Calculated properties

- tetragonal ordered Zr0.75Ti0.25O2 (I-42m, tetragonal): DFT-r2SCAN energy above the ground-state hull 22 meV per atom, crystal binding energy relative to isolated atoms 7.32 eV per atom, crystal density 5.61 g/cm3
- P63/mmc Mg(10-10) on P21/c TaON(100): r2SCAN+rVV10 minimum atom–atom distance between film and substrate 1.97 angstrom, interfacial dipole shift -1.38 eV
- tetragonal CdSiN2 (I-42d, tetragonal), (001) plane strained biaxially by -2.25%: vdW-DF2 cell volume per atom 12.4 Å^3/atom
- monoclinic Rb2Pu2SnSe6 (C2/m, monoclinic): r2SCAN+rVV10 Pu 6d partial density of states at the Fermi level per eV per Pu atom 0.033, Pu 5f partial density of states at the Fermi level per eV per Pu atom 0.13, Sn 5s partial density of states at the Fermi level per eV per Sn atom 0.050, Sn 5p partial density of states at the Fermi level per eV per Sn atom 0.002, Se 4p partial density of states at the Fermi level per eV per Se atom 0.026
- Pd5AgAs (P4/mmm): DFT-r2SCAN maximum ρλ over the transport axes 20.1 ×10⁻¹⁶ Ω m²
- Cs2BaP2O7 (P21/c): DFT-r2SCAN energy above the ground-state hull 0.0 meV per atom, crystal binding energy relative to isolated atoms 5.21 eV per atom, crystal density 4.25 g/cm3
- Mn2TiS4 (C2/m): DFT-r2SCAN manganese electric field gradient (V_zz) -1.17 ×10²¹ V/m², EFG asymmetry parameter η at the Mn site 0.27, magnitude of the Mn quadrupole coupling constant 9.31 MHz, frequency of the uppermost Mn NQR line 2.75 MHz, titanium electric field gradient (V_zz) -2.85 ×10²¹ V/m², EFG asymmetry parameter η at the Ti site 0.27
- tetragonal Ca2ZrTiN4 (P4mm, tetragonal): TASK (remark: doubtful) average electron effective mass 0.39 m₀
- hexagonal HfPo (P63/mmc, hexagonal): HISS cell volume per atom 25.4 Å^3/atom [experimental value: volume = 23.95 Å³/atom (diffraction)]
- monoclinic Ba2Mg3Si4 (C2/m, monoclinic): DFT-r2SCAN intraband plasma frequency 1.44 eV, Fermi-surface rms average of v_F 3.47 ×10⁵ m/s, interconnect figure of merit ρλ 89.0 ×10⁻¹⁶ Ω m², smallest intraband plasma frequency 1.29 eV, largest intraband plasma frequency 1.58 eV, resistivity–mean free path product along the best axis 78.1 ×10⁻¹⁶ Ω m²
- HfTaF6 (Fm-3m), on the lattice of HfVF6: DFT-r2SCAN (remark: doubtful: a missing or small moment may come from starting with too little spin, or none) mean density of states in a window of roughly ±0.2 eV centred on E_F 1.009 states/eV per atom, elastic stiffness constant C11 336.7 GPa, elastic stiffness constant C12 31.55 GPa, elastic stiffness constant C44 -31.28 GPa
- monoclinic ZnNi2O3(O2) (C2/m, monoclinic): DFT-r2SCAN crystal density 5.14 g/cm3, decomposition energy (negative if stable) 140 meV per atom, crystal binding energy relative to isolated atoms 4.10 eV per atom, density of states at the Fermi energy 0.12 per eV per atom